First-principles data

PtLi$_{2}$Se$_{2}$ [Cmc2$_{1}$, no. 36] by r2SCAN+rVV10 => mass per unit volume 6.50 g cm⁻³, E$_{compound}$ − E$_{competing}$ phases 78 meV/atom, cohesive energy 3.88 eV/atom
dolomite MgCaC$_{2}$O$_{6}$, under an applied pressure of 12 GPa by DFT-PBE => cell volume per atom 10 A^3/atom [lab value: MgCaC2O6 (R-3) at ambient pressure: volume = 10.67 Å³/atom (297 K, diffraction)]
AlCa$_{2}$Si$_{2}$ [P4/mbm, no. 127] by DFT (r2SCAN) => formation energy per atom -0.5 eV/atom
LuFe2Si2 [Pbcm] by DFT (r2SCAN) => mass per unit volume 8.18 g cm⁻³, E$_{compound}$ − E$_{competing}$ phases 53 meV/atom, cohesive energy 5.11 eV/atom
Zr5Pb3As [P63/mcm] by DFT (r2SCAN) => formation energy per atom -0.7 eV/atom
NbKO$_{2}$ [P6$_{3}$/mmc, no. 194] by r2SCAN+rVV10 => mass per unit volume 5.45 g cm⁻³, cohesive energy 5.74 eV/atom
LuOI [P4/nmm] by vdW-DF3-opt2 => formation energy per atom -2.8 eV/atom
Y$_{3}$Li$_{4}$Si$_{4}$ [Immm, no. 71] by r2SCAN, for the best-conducting or the mean polarisation => lowest plasmon energy (best-conducting or mean polarization) 14.55 eV
Na2PbSCl2 [I4/mmm] by DFT (r2SCAN) => magnetic moment 0.0 Bohr magnetons per atom
GaInO$_{3}$ [R3c, no. 161], (0001) in-plane biaxial strain of +3% by DFT-PBEsol => static relative permittivity 18
CaF$_{2}$ [Fm$\bar{3}$m, no. 225], +1% [001] uniaxial strain by PBE+D3 => theoretical energy gap 7.1 eV [lab value: unstrained CaF2 (Fm-3m): band gap = 12.6 eV]
HgLi$_{2}$ [P6/mmm, no. 191] by DFT (r2SCAN) => magnetic moment 0.0 Bohr magnetons per atom
zincblende ZnSe [F$\bar{4}$3m, no. 216], under an applied pressure of 1 GPa by B3PW91 => theoretical energy gap 2.6 eV [lab value: ZnSe (F-43m) at ambient pressure: band gap = 2.58 eV (298 K)]
MnBeK$_{4}$S$_{4}$ [P4$_{2}$/mmc, no. 131] by DFT (r2SCAN) => theoretical minimum vertical gap between the valence and conduction bands 2.85 eV
AuCs [Pm$\bar{3}$m, no. 221], (001) in-plane biaxial strain of -1% by PBEsol on HSE06 bands+SOC => orientation-averaged electron mobility at 300 K 177.6 cm²/(V s), mean μ$_{e}$ in the strained plane at 300 K 169.7 cm²/(V s), out-of-plane electron mobility at 300 K under in-plane strain 193.3 cm²/(V s), directionally averaged hole mobility at 300 K 428.7 cm²/(V s), average μ$_{h}$ in the strain plane at 300 K 434.4 cm²/(V s), μ$_{h}$,⊥ (⊥ to strained plane, T = 300 K) 417.5 cm²/(V s)
Sn$_{3}$SeS$_{5}$ [R3, no. 146], nanosheet, 1-layer by PET-OMAD-S+D3(BJ) (machine-learned potential) => cleavage energy E$_{cl}$ 0.5 J/m^2